Computed values

When monoclinic Al$_{2}$S$_{3}$ (C2/m, No. 12) (spin polarisation off) is calculated with r2SCAN+rVV10, the volume is 18.7 Å3/atom.
We ran DFT-r2SCAN on Sc2MnAuC (P4/mmm) and found that its volume is 16.0 Å3/atom.
When monoclinic Sr$_{3}$Zn$_{3}$Al (C2/m, No. 12) is calculated with DFT-r2SCAN, the volume is 28.3 Å3/atom.
When monoclinic CoAgSn$_{4}$ (C2/c, No. 15) is calculated with DFT-r2SCAN, the volume is 23.3 Å3/atom.
When trigonal Y$_{2}$PIBr (P3m1, No. 156) is calculated with r2SCAN+rVV10, the volume is 28.8 Å3/atom.
When MnBr2 (P-3m1) is calculated with r2SCAN+U+rVV10, the volume is 26.9 Å3/atom.
We ran DFT-r2SCAN on monoclinic SrCa$_{2}$ZnF$_{8}$ (P2/m, No. 10) and found that its volume is 13.4 Å3/atom.
We ran DFT-r2SCAN on orthorhombic CaCo$_{2}$CP (Cmcm, No. 63) and found that its volume is 12.5 Å3/atom.
We ran DFT-r2SCAN on Y4O(NO3)(OH)9 (P21) and found that its volume is 10.1 Å3/atom. Measurements on it find a volume of 10.11 Å³/atom (diffraction).
When hexagonal LaCu$_{2}$Zn (P6$_{3}$/mmc, No. 194) is calculated with DFT-r2SCAN, the volume is 19.3 Å3/atom.
When MgZrIrCo (F-43m) is calculated with DFT-r2SCAN, the volume is 15.5 Å3/atom.
We ran r2SCAN+U+rVV10 on orthorhombic NiFe$_{2}$Cl$_{6}$ (Pnnm, No. 58) and found that its volume is 20.1 Å3/atom.
We ran DFT-r2SCAN on tetragonal MoCo$_{3}$Ni$_{4}$ (I4/mmm, No. 139) and found that its volume is 11.2 Å3/atom.
We ran DFT-r2SCAN on monoclinic ZrS$_{2}$ (C2/m, No. 12) and found that its volume is 23.2 Å3/atom.
When triclinic PCl$_{3}$ (P$\bar{1}$, No. 2) is calculated with DFT (LDA), the volume is 24.5 Å3/atom.
We ran DFT-r2SCAN on cubic Ba$_{2}$LaBiO$_{6}$ (Fm$\bar{3}$m, No. 225) and found that its volume is 17.3 Å3/atom.
We ran DFT-PBEsol on Y2Ni2Te (P-6m2) (-2% biaxial strain in the (0001) plane) and found that its volume is 21.0 Å3/atom.
When rhombohedral Ca$_{4}$RhAg$_{2}$ (R$\bar{3}$m, No. 166) is calculated with DFT-r2SCAN, the volume is 26.5 Å3/atom.
We ran DFT-r2SCAN on monoclinic Ce$_{5}$Mg$_{8}$Ge$_{8}$ (C2/m, No. 12) and found that its volume is 23.7 Å3/atom.
When Y3InO (P4/nmm) is calculated with DFT-r2SCAN, the volume is 23.4 Å3/atom.
When Ta2AlC (R3m) is calculated with DFT-r2SCAN, the volume is 14.3 Å3/atom.
We ran revPBE on KB6 (Pm-3m) and found that its volume is 11.0 Å3/atom.
When Ca5Cu2N4 (P4/ncc) is calculated with DFT-r2SCAN, the volume is 17.8 Å3/atom.
When triclinic Fe$_{2}$F$_{5}$ (P$\bar{1}$, No. 2) is calculated with r2SCAN+U, the volume is 13.2 Å3/atom.